Simulation summary

Crystal  Symmetry  System  Method  Remark  Result  experimental value
ZrNbNi4Si4  #123  -  DFT (r2SCAN)  -  magnetic moment 0.00 μB/atom  -
PtNiSe2  -  two-dimensional (2D) nanosheet  PET-OMat-S (machine-learned potential)  doubtful: it includes the strain energy of another functional's geometry  enthalpy of formation -0.20 eV per atom  -
La6PtI10  #2  -  hybrid DFT (HSE06)  -  calculated min. direct gap 0.65 eV  -
NiAs-type ScTe  -  -  DFT (r2SCAN)  -  ρλ perpendicular to the c-axis 28.99 10⁻¹⁶ Ω m²; c-axis resistivity–mean free path product 12.71 10⁻¹⁶ Ω m²  -
Ca5Ge3  I4/mcm  -  DFT (r2SCAN)  -  theoretical density 3.17 g/cc; formation energy ΔE_cp relative to the most competing phases 1 meV atom⁻¹; energy of cohesion 3.49 eV per atom; density of states at the Fermi energy 0.20 per eV per atom  density 3.16 g/cm³ (Cr5B3 type, single crystal, X-ray density)
W3Ni  #221  -  EAM (force field)  -  modulus of rigidity (Hill average) 44.98 GPa; Hill-averaged Young's modulus 123.0 GPa; single-crystal elastic constant C11 177.0 GPa; single-crystal elastic constant C12 143.5 GPa; single-crystal elastic constant C44 84.83 GPa; Poisson's ratio ν_H in the Hill approximation 0.367  -
MgCdSe2  R3m  -  DFT (PBEsol)  -  calculated lowest direct band-gap energy E_dir 1.247 eV  -
Mn3Ni4Al  #229  -  DFT (r2SCAN)  -  enthalpy of formation -0.37 eV per atom  -
MoPt2  #71  -  EAM (force field)  -  cell volume per atom 15.4 Å3/atom  volume 15.06 Å³/atom (diffraction)
Ba2FeRuO6  #225  -  r2SCAN+U  -  theoretical density 6.78 g/cc  -
BaAg3Bi2  #191  -  a learned potential, which relaxed it where DFT didn't  -  relaxed volume (MLIP only) 27.08 Å3/atom; MLFF formation energy at the MLFF-optimized geometry -0.142 eV per atom; MLIP hull distance at the MLIP-optimized geometry 254 meV atom⁻¹  -
Cs2LiLuSb2  P-4m2  -  DFT (r2SCAN)  -  theoretical density 5.04 g/cc; formation energy ΔE_cp relative to the most competing phases -34 meV atom⁻¹; energy of cohesion 2.93 eV per atom  -